BaIrAl2 (R3m) / r2SCAN / calculated Eg^SOC: 0.00 eV
Pd2Te (I4/mmm) / HSE06 / calculated Eg^SOC: 0.00 eV
MgNiPt2 (Cmmm) / r2SCAN / calculated Eg^SOC: 0.00 eV
Cs3Ce2PaSe6 (C2/m) / r2SCAN+rVV10 / calculated Eg^SOC: 0.00 eV
Fe4Ni15Sn (P4/mmm) / r2SCAN / calculated Eg^SOC: 0.00 eV
Ni8Pt6Al (P-1) / r2SCAN / calculated Eg^SOC: 0.00 eV
La6PdAu2N (P2_1/c) / r2SCAN / calculated Eg^SOC: 0.00 eV
LaLuO3 (Ia-3), random-alloy phase / HSE06 / calculated Eg^SOC: 4.83 eV [observed: LaLuO3 (Ia-3): band gap = 5.4 eV (film, photoconductivity threshold)]
SrIrSb2 (Immm) / r2SCAN+rVV10 / calculated Eg^SOC: 0.00 eV
Mg2Au3Zn5 (Cmc21) / r2SCAN / calculated Eg^SOC: 0.00 eV
CaAu2Si2 (I4/mmm) / r2SCAN / calculated Eg^SOC: 0.00 eV
LaPtCuGe2 (P4/nmm) / r2SCAN / calculated Eg^SOC: 0.00 eV
La4SiTeS2 (P2/m) / HSE06 / calculated Eg^SOC: 0.00 eV
ordered IrTeBr0.5Cl0.5 (Pmm2) / r2SCAN+rVV10 / calculated Eg^SOC: 0.00 eV
Hf6TaSn (Pm-3) / r2SCAN / calculated Eg^SOC: 0.00 eV
MgIrBi (F-43m) / r2SCAN / calculated Eg^SOC: 0.00 eV